Simulation summary

| crystal | symmetry | method | remark | E_f [eV per atom] | experimental value |
|---|---|---|---|---|---|
| Ag2BeSiO4 | C2221 | r2SCAN | - | -1.9 | - |
| Al₃Fe₂RhZr₃ | P-62m, No. 189 | MACE-MPA-0 (machine-learned potential) | - | -0.5 | - |
| Ga6S2OSe6 | Imm2 | SCAN | doubtful: it includes the strain energy of another functional's geometry | -0.8 | - |
| Zn₄Pb₂S₅Se | R3m, No. 160 | HSE06 | - | -0.7 | - |
| Co₃ScB | Pm-3m, No. 221 | r2SCAN | - | -0.3 | - |
| Al₆RhAgW₄ | P-3m1, No. 164 | HSE06 | doubtful: it includes the strain energy of another functional's geometry | -0.2 | - |
| CuPdSr₂ | R3m, No. 160 | r²SCAN+rVV10 | - | -0.3 | - |
| Fe₃VNb₂ | P6₃/mmc, No. 194 | r2SCAN | - | -0.1 | - |
| Hg₂GeSiP₄ | I-4, No. 82 | MS2 | doubtful: it includes the strain energy of another functional's geometry | 0.0 | - |
| InAgSr₃ | Cmcm, No. 63 | GAM | doubtful: it includes the strain energy of another functional's geometry | -0.1 | - |
| Rb₂MoO₆Se | Pnma, No. 62 | r2SCAN | - | -1.8 | - |
| WNi₂Se₄ | I-42m, No. 121 | r²SCAN+rVV10 | - | -0.3 | - |
| MgGeF₄ | C2, No. 5 | r²SCAN+rVV10 | - | -3.0 | - |
| Ga₃AlPBi₃ | Pmm2, No. 25 | PBEsol | - | 0.0 | - |
| Ga₃AgCs₂F₁₂ | R-3m, No. 166 | r2SCAN | - | -2.8 | - |
| SnGe2C3Si2 | P1 | PET-OMat-S (machine-learned potential) | - | 0.4 | - |
| SnGe₄Pb | P3m1, No. 156 | r2SCAN | - | 0.1 | - |
| chalcopyrite AlCuTe₂ | - | rev-vdW-DF2 | - | -0.3 | - |
| La₅Si₃ | I4/mcm, No. 140 | r2SCAN | - | -0.6 | - |
| InMg₂SbN₄ | Pmn2₁, No. 31 | r2SCAN | - | -0.4 | - |
| Fr3PoF8 | I-42m | r2SCAN | - | -2.6 | - |
| Ir₂Cs₃O₆ | R-3, No. 148 | r2SCAN | - | -1.3 | - |
| half-Heusler SnNiHf | F-43m, No. 216 | r2SCAN | - | -0.7 | - |
| Nb₁₈P₃O₅₀ | P1, No. 1 | r2SCAN | - | -2.8 | - |
| VW2Ru5B2 | P4/mbm | r2SCAN | - | -0.3 | - |
| ZnAuCaSi₂ | I-4m2, No. 119 | r2SCAN | - | -0.5 | - |
| SnY₂As | R-3m, No. 166 | r²SCAN+rVV10 | - | -1.3 | - |
| VNbTaN₃ | Cm, No. 8 | PBEsol | - | -1.3 | - |
| In₂Au₈Cu₃ | Cmmm, No. 65 | r2SCAN | - | -0.1 | - |
| Ta₂Si | I4/mcm, No. 140 | optB86b-vdW | doubtful: it includes the strain energy of another functional's geometry | -0.5 | formation enthalpy = -126.4 kJ/mol (tetragonal) |
| FeKO₂ | Pbca, No. 61 | PBE | - | -1.5 | formation enthalpy = -691 kJ/mol (298 K, thermochemical tables) |
| AgSrBa₂ | Cmcm, No. 63 | r2SCAN | - | -0.1 | - |